First-principles data

When NiAs-type palladium monotelluride (ε_biax = +1.5% in the (0001) plane) is calculated with GGA-PBEsol, the phonon-limited in-plane resistivity ρab at room temperature is 24.66 μΩ cm, the 300 K lattice-scattering resistivity along c is 17.52 μΩ cm, the electron-phonon interaction constant lambda is 0.664 and the 300 K electron mean free path is 5.332 nm. Experiment gives unstrained PdTe (NiAs-type hexagonal, P63/mmc) a resistivity of 61.7 μΩ cm (single crystal, 300 K, four-probe resistivity). Experiment gives unstrained PdTe (P63/mmc) an electron–phonon coupling constant of 0.7 (polycrystal, by McMillan's formula, McMillan formula from Tc and a Debye temperature of 200 K).